First-principles data

We ran LAK on In5N3As2 in I4/mmm (remark: doubtful: it includes the strain energy of another functional's geometry) and found that its formation energy per atom is 0.35 eV/atom.
When GaCs3Ge2O7 in C2/c is calculated with r²SCAN, the formation energy per atom is -2.00 eV/atom.
We ran r²SCAN on Sc2Ta2C3 in C2/m and found that its formation energy per atom is -0.73 eV/atom.
We ran r²SCAN on silver tantalate (AgTaO3) in Pnma and found that its formation energy per atom is -2.23 eV/atom.
When the Ni-Ir-Zn-Ga compound NiIrZnGa in F-43m is calculated with r²SCAN, the formation energy per atom is -0.36 eV/atom.
When the Ti-Pt compound Ti3Pt5 in Ibam is calculated with r²SCAN, the formation energy per atom is -1.02 eV/atom.
We ran r²SCAN on the ruthenium iridium nickel silicide RuIrNi2Si8 in P4/mmm and found that its formation energy per atom is -0.41 eV/atom.
We ran r2SCAN+rVV10 on UH2Cl2 in R-3m and found that its formation energy per atom is -1.29 eV/atom.
We ran PBEsol on TiNbAu8 in P4/m and found that its formation energy per atom is -0.20 eV/atom.
We ran r²SCAN on the Y-Ga compound YGa2 in P6/mmm and found that its formation energy per atom is -0.78 eV/atom. In experiments on it, the formation enthalpy is -204 kJ/mol, or -0.706 eV per atom (by direct synthesis calorimetry).
When MoTi2Ge2Si4 in C222 is calculated with LAK (remark: doubtful: it includes the strain energy of another functional's geometry), the formation energy per atom is -0.31 eV/atom.
We ran r2SCAN+rVV10 on Na3Ba2USe6 in C2/m and found that its formation energy per atom is -1.72 eV/atom.
When the La-Ir compound LaIr3 in R-3m is calculated with HSE06, the formation energy per atom is -0.60 eV/atom.
We ran r²SCAN on CoThN in P42/mmc and found that its formation energy per atom is -0.88 eV/atom.
When CsGaC2S6 in R-3 is calculated with PBEsol, the formation energy per atom is -0.17 eV/atom.
We ran r2SCAN+rVV10 on a disordered solid solution of Cd0.75Ag0.25S in P6_3mc and found that its formation energy per atom is -0.51 eV/atom.
When the magnesium zinc arsenide Mg2ZnAs2 in P3m1 is calculated with PBEsol, the formation energy per atom is -0.46 eV/atom.
We ran LDA on the magnesium palladium copper silicide MgPdCuSi in F-43m and found that its formation energy per atom is -0.39 eV/atom.
When the Ba-Sr-Mg compound Ba2SrMg in P4/mmm is calculated with r²SCAN, the formation energy per atom is -0.03 eV/atom.
When MgScO(BO3) in Pmc21 is calculated with r²SCAN, the formation energy per atom is -3.20 eV/atom.
When the Zr-Ta-Nb compound ZrTaNb14 in Cmmm is calculated with r²SCAN, the formation energy per atom is 0.03 eV/atom.
When Bi2S2Se in R-3m is calculated with RPA@r2SCAN (remark: doubtful: it includes the strain energy of another functional's geometry), the formation energy per atom is -0.43 eV/atom.
When the lead telluride Pb5Te7 in C2/m is calculated with r2SCAN+rVV10, the formation energy per atom is -0.23 eV/atom.